| Formula | Space group | System | Theory | Remark | Result | experiment |
|---|---|---|---|---|---|---|
| rock-salt TiC | - | - | HSEsol | - | C33 587 GPa; C44 208 GPa; C66 208 GPa | C44 175 GPa |
| monoclinic K2GeSeS2 | C2/m | - | r²SCAN+rVV10 | - | E above hull 0.0 meV/atom; cohesive energy of the solid 3.54 eV per atom; ρ_calc 2.86 g cm⁻³ | - |
| tetragonal HfZrMo | I4mm | - | r²SCAN | - | mean interband ε″ (800–2500 nm) 41 | - |
| orthorhombic La4PtO8 | Cmmm | at 3 GPa | HSE06 | - | volume per atom 14.1 A^3/atom | - |
| cubic Mg3BiN | Pm-3m | Bi_i center | r²SCAN with HSE06 band edges | further charges may be stable | ε(3+/1+) − E_v 0.31 eV; E_c − ε(3+/1+) 0.96 eV | - |
| monoclinic Co3Pt7 | C2/m | - | r²SCAN | - | unscreened plasma frequency 4.50 eV; root-mean-square Fermi velocity 3.58 ×10⁵ m/s; lowest Drude plasma frequency 3.74 eV; max. plasma freq. 5.06 eV | - |
| monoclinic Na3Sc2NpSe6 | C2/m | - | r²SCAN | - | electron effective mass along [010] 0.63 m₀; effective mass of conduction electrons along a direction inclined 2° to the reciprocal lattice vector a* 0.75 m₀; m_e* (2° from [001]) 1.2 m₀ | - |
| orthorhombic Sr8In2Si | Immm | - | r²SCAN | - | distance between the nearest strontium and silicon atoms 3.16 Å; distance between the nearest strontium and indium atoms 3.58 Å; closest Sr–Sr contact distance 3.63 Å | - |
| hexagonal Au2Sn3 | P63/mmc | V_Au[0] center, 40-atom cell, Sn-rich | LAK | doubtful: it includes the strain energy of another functional's geometry | formation energy E_f 0.21 eV | - |
| LaHPo | P-6m2 | interstitial Li | HSE06 | - | ε(1+/0) − E_v 2.22 eV; E_c − ε(1+/0) 0.02 eV | - |
| monoclinic Ca4Pt2In5 | P2/m | - | r²SCAN | - | free-carrier plasma energy without interband screening 4.84 eV; smallest eigenvalue of the unscreened plasma frequency tensor 4.21 eV; energy of the lowest-lying plasmon 11.39 eV; −ε_1/ε_2 at 633 nm 0.74; fraction of incident sunlight absorbed by an opaque specimen 31 %; daylight transmission at 10 nm thickness 34 % | - |
| rhombohedral ScTi3Co8 | R3m | - | r²SCAN | - | computed VBM–CBM gap 0.00 eV | - |
| Sc4HfZn5 | P4/mmm | - | r²SCAN | metallic, and in good metals electrons carry most of the heat | bulk-to-shear modulus ratio 1.78; longitudinal acoustic velocity 5.02 km/s; S-wave velocity V_S 2.84 km/s; Debye-averaged speed of sound 3.16 km/s; Debye temperature (Θ_D) 357 K; κ_L,min 0.86 W/m-K | - |
| rhombohedral Ba2SrTa2O8 | R-3m | on the lattice of Ba2SrV2O8 | HSE06 | - | computed VBM–CBM gap 6.16 eV | - |
| tetragonal Mg4Ag5Sn | P4/mmm | - | r²SCAN | metallic, and in good metals electrons carry most of the heat | bulk-to-shear modulus ratio 2.81; longitudinal acoustic velocity 3.97 km/s; S-wave velocity V_S 1.95 km/s; Debye-averaged speed of sound 2.19 km/s; Debye temperature (Θ_D) 246 K; κ_L,min 0.62 W/m-K | - |
| cubic ScAuGe | F-43m | - | HSE06 | - | computed VBM–CBM gap 0.50 eV | - |